Computed values

crystal; symmetry; system; theory; calculated direct gap Eg,dir [eV]; experimental value
cubic lithium bromide; Fm-3m; lattice fixed to that of LiCl; r²SCAN; 6.937; unstrained LiBr (NaCl structure, Fm-3m): band gap = 7.6 eV
BiAsSeTe2; -; atomically thin sheet; r²SCAN; 1.218; -
KF; Fm-3m; +3% biaxial strain in the (001) plane, other dimensions held; PBE0@PBE; 8.846; unstrained KF (NaCl structure, Fm-3m): band gap = 11.0 eV (approximate value)
tetragonal calcium chromate; I41/amd; -0.75% (001) biaxial strain; GGA-PBE; 2.220; -
GeSi13; R3m; +2.4% biaxial strain in the (0001) plane; GGA-PBEsol; 0.754; -
rock salt barium sulfide; -; +0.75% (111) biaxial strain; PBE0; 4.068; unstrained BaS (NaCl structure, Fm-3m): smallest direct gap = 3.94 eV (2 K, at X)
trigonal SrMg2N2; P-3m1; -; B3LYP; 3.545; -
Ga2CS; R3m; -2% uniaxial strain along [0001]; HSE06@PBE; 2.157; -
vacancy-ordered double perovskite cesium hexachloroplatinate; Fm-3m; -; GW (G₀W₀@PBE); 4.353; optical gap = 2.16 eV (powder)
cubic perovskite calcium hafnate; -; -; WC; 3.912; -
trigonal Sc2GaN3; P-3m1; lattice fixed to that of Sc2InN3; HSE; 3.184; -
tetragonal lithium cyanamide; I4/mmm; -; GW (G₀W₀@PBE); 5.914; -
HfSiC2; R3m; +1% uniaxial strain along [0001]; HSE06@PBE; 2.118; -
trigonal Zn2SSe; P3m1; -1.5% (0001) biaxial strain; HSE06@PBE; 2.635; -
orthorhombic SrCaTi2O6; Imm2; -; GGA-PBEsol; 2.267; -
tetragonal zirconia; -; under an applied pressure of 7.5 GPa; HSEsol; 5.826; ZrO2 (tetragonal, P42/nmc): smallest direct gap = 5.87 eV (film, nanostructure, 5 nm layers in Al2O3 nanolaminate, Al2O3 absorption subtracted, optical transmission and reflection)